compound & method & volume of the conventional unit cell [Å³] \\
\hline
DySiIr (Pnma, Z = 4, diffraction) & experiment & 212.6 \\
C6H6CdN4O4 (P-1, 42 atoms per cell, 223 K, diffraction) & experiment & 446.1 \\
C3H6O3N10 (P1, 22 atoms per cell, 296 K, diffraction) & experiment & 209.6 \\
PrAs (Fm-3m, Z = 4, diffraction) & experiment & 215.7 \\
MgYb2S4 (spinel, Fd-3m, 56 atoms per cell) & experiment & 1315 \\
C7H8O5 (C2/c, Z = 4, diffraction) & experiment & 741 \\
CuCdSb (cubic fluorite-like, F-43m, Z = 4) & experiment & 245.5 \\
C7H11Cl2N2 (P-1, 44 atoms per cell, 295 K, diffraction) & experiment & 464.4 \\
ScOs2 (MgZn2 type (C14), P63/mmc, Z = 4) & experiment & 198.2 \\
PdBe5 (PdBe5 type, F-43m, Z = 4) & experiment & 212.7 \\
Cs2U7 (Pbam, 18 atoms per cell, diffraction) & experiment & 1013 \\
USb (Fm-3m, 8 atoms per cell, diffraction) & experiment & 238.8 \\